DFT results

ScZr6NbN8 in Fm-3m; DFT-PBEsol; compression modulus 272 GPa
Ta2AlC MAX phase in P6_3/mmc; DFT-r2SCAN; compression modulus 208 GPa [observed: bulk modulus = 251 GPa (by compression in a diamond-anvil cell)]
Rb3ClBr2 in P-3m1; DFT (LDA); compression modulus 20 GPa
Ti4ZnSi2B4 in Cmmm; DFT-r2SCAN; compression modulus 174 GPa
MgPdPtAg in Pmmm; DFT-r2SCAN; compression modulus 142 GPa
TaMnPt2 in I4/mmm; DFT-r2SCAN; compression modulus 226 GPa
Ba6PdPt2 in P-31m; r2SCAN+rVV10; compression modulus 15 GPa
Ca3Al2Sn4 in C2/m; DFT-r2SCAN; compression modulus 44 GPa